Calculated properties

Ba8AuN2 (C2/m) by r2SCAN+rVV10 → elastic stiffness C11 11.8 GPa, elastic stiffness C12 7.6 GPa, elastic stiffness C13 5.8 GPa, elastic stiffness C22 9.4 GPa, elastic stiffness C23 6.1 GPa, elastic stiffness C33 13.2 GPa
RuCoNiAl3 (P-3m1), P-3m1 order with 100% unlike pairs by SevenNet-l3i5 (machine-learned potential) → average volume per atom 12.4 Å3/atom
ScTiCu4GaAl (P4/mmm) by PET-OMAD-S (machine-learned potential) → bulk elastic modulus 118 GPa
brucite Mg(OH)2 (P-3m1) by r2SCAN+D3 → polycrystalline shear modulus G 46.2 GPa, isotropic Young's modulus 111 GPa, isotropic Poisson's ratio 0.200, C11 178 GPa, C12 50.1 GPa, C13 16.8 GPa [expt.: shear modulus = 35.8 GPa (Brillouin elastic constants), C11 = 156.7 GPa (brucite, trigonal, single crystal, 300 K, Brillouin scattering), C12 = 44.4 GPa (brucite (CdI2-type, trigonal), single crystal, 300 K, Brillouin spectroscopy), C13 = 12 GPa (brucite, trigonal, single crystal, 300 K, Brillouin scattering)]
ordered Mg0.5Cd0.5Te0.75Se0.25 (Cm) by hybrid DFT (HSE06) → calculated band-gap energy 2.08 eV
Rb2PbO3 (Pnma) by hybrid DFT (HSE06) → calculated band-gap energy 2.73 eV
fayalite (iron orthosilicate) by hybrid DFT (HSE06) (remark: in its own antiferromagnetic order) → net magnetic moment μ 0.00 μB per atom
AgZn2GaO4 (I-42m), zinc-on-gallium antisite, in equilibrium with the phases into which the crystal would decompose by r2SCAN with HSE06 band edges → midgap formation energy 0.82 eV
Y2Fe2Si2C (C2/m) by DFT (r2SCAN) → electric field gradient (EFG) Vzz at yttrium nuclei -1.22 ×10²¹ V/m², yttrium electric field gradient (EFG) asymmetry parameter 0.47, electric field gradient (EFG) Vzz at iron nuclei -2.77 ×10²¹ V/m², iron electric field gradient (EFG) asymmetry parameter 0.53, electric field gradient (EFG) Vzz at silicon nuclei 3.92 ×10²¹ V/m², silicon electric field gradient (EFG) asymmetry parameter 0.69
La2SiBr2 (P-3m1) by r2SCAN+rVV10 → shortest La–Si bond length 3.06 Å, shortest La–Br bond length 3.09 Å
BaBiSb (P21/m) by r2SCAN+rVV10 → absolute value of the nuclear quadrupole coupling constant of bismuth 921 MHz, highest Bi NQR frequency 153 MHz, electric field gradient (EFG) Vzz at antimony nuclei -46.8 ×10²¹ V/m², antimony electric field gradient (EFG) asymmetry parameter 0.20, absolute value of the nuclear quadrupole coupling constant of antimony 615 MHz, highest Sb NQR frequency 183 MHz
β-Al0.5Ga1.5O3/β-Al1.25Ga0.75O3 on β-Al0.5Ga1.5O3(010) by a dielectric-dependent hybrid + SOC (remark: this method failed a lab check: barrier for holes) → valence band offset ΔEv (positive if lower in β-Al1.25Ga0.75O3) 0.119 eV
La5O2NS4 (C2/m) by DFT (r2SCAN) → frequency of the most intense Raman mode 250 cm^-1, integrated intensity of the strongest Raman line as a percentage of the total 14, scattering efficiency of the strongest Raman-active phonon 210 ×10⁻⁹ per cm per sr, spectrally integrated Raman efficiency (all bands) 1500 ×10⁻⁹ per cm per sr, Tr(ε∞)/3 5.92
Bi2TeSe2 (R3m), holes by HSE06 + SOC → S at carrier concentration 1e+20 cm⁻³ and T = 900 K 226 μV/K, S at carrier concentration 1e+21 cm⁻³ and T = 900 K 120 μV/K
AlB2N3 (Cm), at 5 GPa by HSE06+BSE → Eb^exc of the direct-exciton ground state 0.362 eV, lowest optically allowed excitonic transition energy 4.222 eV, refractive index n at 589 nm with electron-hole interaction 2.306
CdScBi (P4/nmm) by DFT-LDA → electronic DOS in a window of about ±0.2 eV centered on the Fermi energy 0.519 states/eV per atom
Rb2TlInTe2 (Pm) by DFT (PBEsol) (remark: doubtful) → one-third of the trace of the high-frequency dielectric tensor 7.363, direction-averaged n(0) 2.713
TiIr (Cmmm) by GAM → lowest optical phonon frequency at Γ (imaginary shown as negative) 92.90 cm^-1
ZnAlSbTe (R3m), +2% uniaxial strain along [1-100] by DFT (r2SCAN) → unit cell dimension a 4.407 Å, unit-cell parameter c 21.20 Å, crystal density 4.837 g/cm³, mean distance to the closest neighbouring atom 2.642 Å, shortest Sb–X distance (X in the first shell) 2.617 Å, distance from antimony to the furthest atom in its first coordination sphere 2.677 Å
Cs2NbCl4F2 (I4/mmm) by r2SCAN+rVV10 → shortest Nb–F bond length 1.91 Å, shortest Nb–Cl bond length 2.46 Å, shortest Cs–Cl bond length 3.53 Å
Sb(0001) [R-3m]/Sb2AsS2(20-1) [C2/m] interface by r2SCAN+rVV10 → minimum distance across the interface d_min 3.31 Å, interfacial dipole 0.08 eV
CsMoTeO6 (P312), (11-20) surface, 5.4 Å film by DFT (r2SCAN) (remark: doubtful: the cells may differ in a second way, such as a distortion that only some of them made, so their differences needn't come from the stated change) → calculated band-gap energy 0.00 eV
MnFeTi(PO4)3 (R3c) by r2SCAN+U → average volume of manganese atoms by Bader partitioning 11.6 Å³, average volume of iron atoms by Bader partitioning 7.3 Å³, average volume of titanium atoms by Bader partitioning 6.9 Å³, average volume of phosphorus atoms by Bader partitioning 2.8 Å³, average volume of oxygen atoms by Bader partitioning 15.4 Å³
Rb2InPuCl6 (P21/c) by r2SCAN+rVV10 → Pu atomic magnetic moment μ(Pu) 4.70 Bohr magnetons